DFT-PBEsol predicts that Sb2Sn2O7 [Fd-3m, no. 227] has an orientationally averaged effective hole mass (harmonic average) of 2.503 m_0, an isotropic shear modulus μ (Hill approximation) of 74.17 GPa, an isotropic Young's modulus in the Voigt–Reuss–Hill (VRH) scheme of 194.0 GPa, a c11 of 277.2 GPa and a c12 of 113.7 GPa.

DFT (LDA) gives AlIn2P2As [I-4m2, no. 119] an orientationally averaged effective hole mass (harmonic average) of 0.161 m_0, an isotropic shear modulus μ (Hill approximation) of 35.39 GPa, an isotropic Young's modulus in the Voigt–Reuss–Hill (VRH) scheme of 91.53 GPa, a c11 of 130.4 GPa and a c12 of 35.09 GPa.

DFT-PBEsol gives ZnBeSe2 [R3m, no. 160] an orientationally averaged effective hole mass (harmonic average) of 0.324 m_0.

PBEsol+D3+SOC gives antifluorite Rb2Se an orientationally averaged effective hole mass (harmonic average) of 2.445 m_0.

PBEsol+D3(BJ) gives NaInO2 [R-3m] (+1% uniaxial strain along [0001]) (remark: doubtful) an orientationally averaged effective hole mass (harmonic average) of 1.389 m_0.

vdW-DF predicts that Zn2SnSiO6 [R3] has an orientationally averaged effective hole mass (harmonic average) of 2.323 m_0.

vdW-DF-cx gives cubic SrF2 ((110) in-plane biaxial strain of -0.75%) (remark: doubtful) an orientationally averaged effective hole mass (harmonic average) of 2.086 m_0.

GLLB-SC predicts that a sheet of Zr2S3Se (-0.8% biaxial strain in its plane) (remark: doubtful) has an orientationally averaged effective hole mass (harmonic average) of 0.596 m_0.

mBJ gives BiCdK [P4/nmm, no. 129] (remark: doubtful: the gap is so narrow that the bands may be inverted) an orientationally averaged effective hole mass (harmonic average) of 0.213 m_0.

DFT-PBEsol gives 3C-SiC [F-43m] an orientationally averaged effective hole mass (harmonic average) of 0.492 m_0, an isotropic shear modulus μ (Hill approximation) of 187.2 GPa, an isotropic Young's modulus in the Voigt–Reuss–Hill (VRH) scheme of 438.4 GPa, a c11 of 390.3 GPa and a c12 of 137.8 GPa. In experiments on it, the hole mass is 0.45 m_e (3C), the shear modulus is 168 GPa (β, ZnS type), the Young's modulus is 400 GPa (β, ceramic), the C11 is 395 GPa and the C12 is 146 GPa (β (zincblende)).

BLYP predicts that h-ScN has an orientationally averaged effective hole mass (harmonic average) of 0.344 m_0.

DFT (LDA) gives antifluorite Rb2S [Fm-3m, no. 225] (at a pressure of 6 GPa) (remark: doubtful) an orientationally averaged effective hole mass (harmonic average) of 1.708 m_0.

DFT-PBEsol gives AlLu4LiSe8 [F-43m, no. 216] ((110)-plane biaxial strain: +2.4%, cell clamped out of plane) an orientationally averaged effective hole mass (harmonic average) of 0.386 m_0, a strain energy per atom of 10.65 meV per atom and an average of the two in-plane principal stresses (tension taken as positive) of 2.705 GPa.

LAK predicts that ordered Sc0.5Al0.5N [P3m1, no. 156] ((0001)-plane biaxial strain: -4.5%, cell clamped out of plane) has an orientationally averaged effective hole mass (harmonic average) of 1.684 m_0, a strain energy per atom of 71.40 meV per atom and an average of the two in-plane principal stresses (tension taken as positive) of -21.22 GPa.

DFT-PBEsol gives ordered Sr0.5Ca0.5Hf0.5Zr0.5O3 [F-43m, no. 216] (at a pressure of 12 GPa) (remark: doubtful) an orientationally averaged effective hole mass (harmonic average) of 1.183 m_0.

DFT-r2SCAN predicts that Mg3SiGe2N6 [C2/m] (remark: doubtful) has an orientationally averaged effective hole mass (harmonic average) of 0.692 m_0.

DFT-PBEsol gives BeCd5S3Se3 [P3m1, no. 156] an orientationally averaged effective hole mass (harmonic average) of 0.289 m_0, an isotropic shear modulus μ (Hill approximation) of 17.49 GPa, an isotropic Young's modulus in the Voigt–Reuss–Hill (VRH) scheme of 47.73 GPa, a c11 of 81.49 GPa and a c12 of 44.59 GPa.

DFT-PBEsol gives ordered ZnTe0.25Se0.75 [P-43m, no. 215] an orientationally averaged effective hole mass (harmonic average) of 0.196 m_0, an isotropic shear modulus μ (Hill approximation) of 27.51 GPa, an isotropic Young's modulus in the Voigt–Reuss–Hill (VRH) scheme of 71.71 GPa, a max. Γ phonon freq. (computed cell) of 205.3 cm⁻¹, a mixing energy relative to ZnSe and ZnTe in the F-43m structure of 17.72 meV per atom and an isotropic Poisson ratio (VRH) of 0.303.

PBE+D3(BJ) gives ordered In0.5Ga0.5S0.5Se0.5 [R3m, no. 160] (+3% uniaxial strain parallel to [11-20]) an orientationally averaged effective hole mass (harmonic average) of 0.201 m_0, a strain energy per atom of 4.686 meV per atom and a σ (uniaxial, tension positive) of 1.992 GPa.

DFT-PBE gives MgCuNaTe2 [P-4m2, no. 115] an orientationally averaged effective hole mass (harmonic average) of 0.370 m_0.

PBEsol+D3(BJ) predicts that wurtzite AlN (+1% uniaxial deformation along [0001], cell otherwise fixed) has an orientationally averaged effective hole mass (harmonic average) of 0.644 m_0.

DFT-PBEsol predicts that chalcopyrite LiGaTe2 [I-42d] (at 0.5 GPa) has an orientationally averaged effective hole mass (harmonic average) of 0.330 m_0, an isotropic shear modulus μ (Hill approximation) of 12.29 GPa, an isotropic Young's modulus in the Voigt–Reuss–Hill (VRH) scheme of 32.63 GPa, a c11 of 42.69 GPa and a c12 of 22.26 GPa.

DFT (LDA) gives OsSb2 [Pnnm, no. 58] (+2% uniaxial strain parallel to [100]) (remark: doubtful: the gap is so narrow that the bands may be inverted) an orientationally averaged effective hole mass (harmonic average) of 0.415 m_0.

DFT-PBEsol predicts that ScInN2 [P4/nmm] has an orientationally averaged effective hole mass (harmonic average) of 0.482 m_0, an isotropic shear modulus μ (Hill approximation) of 122.5 GPa, an isotropic Young's modulus in the Voigt–Reuss–Hill (VRH) scheme of 303.7 GPa, a c11 of 375.7 GPa and a c12 of 79.76 GPa.